| compound | unit-cell volume [Å³], experimental |
|---|---|
| BiFeO3 (rhombohedral, R3c, hexagonal axes, 30 atoms per cell, powder, XRD Rietveld) | 373.5 |
| CaCl2O2 (Ccce, Z = 8, diffraction) | 415.4 |
| Gd5Si4 (Pnma, Z = 4, 293 K, diffraction) | 853.7 |
| CoSb2S2O4F12 (P-1, 21 atoms per cell, diffraction) | 328.5 |
| YMn4Cu3O12 (Im-3, 40 atoms per cell, diffraction) | 381.7 |
| BaCo2P2O8 (P21/c, Z = 2, 293 K, diffraction) | 372.2 |
| BaH2CSO3F (P21/c, Z = 4, 150 K, diffraction) | 467.5 |
| Ca3(BO3)2 (R-3c, hexagonal axes, Z = 6, single crystal, X-ray diffraction) | 764.8 |